formula  space group  system  functional  remark  calculated electronic band gap [eV]  observed
V2PdCu  P4/mmm  +1.5% shear strain between [001] and [110]  DFT-PBEsol  -  0.0  -
Ga0.756In0.244Sb  F-43m  random alloy  DFT-HSE06  -  0.7  -
Ga2Al3P5  I-4m2  at 3 GPa  DFT-HSE06  -  2.2  -
C24H20Si  P-42_1c  -1% biaxial strain in the (110) plane  r²SCAN50  doubtful: the cell may not be fully relaxed  7.5  -
(11-20)-oriented Ti2RhN surface  R-3m  8.7 Å film  HISS  -  0.0  -
TlCu2Br2Cl  Cmcm  -  DFT-HSE06  -  3.2  -
FeCrO2Cl2  Pmm2  -  DFT-HSE06  -  2.7  -
Y3LuCo4  Cm  -  DFT-HSE06  -  0.0  -
LiGaO2 (lithium gallate)  Cm  -  DFT-HSE06  -  3.4  LiGaO2 (Pna21): band gap 5.6 eV (powder, optical band gap)
ZrSi2C3  Imm2  -  DFT-PBEsol  -  0.3  -
MoVS2Se2  P3m1  at 3 GPa  PBEsol+DMFT  -  0.0  -
Ag2ZnSiSe3S  Pmn2_1  -  DD-RSH-CAM  -  2.4  -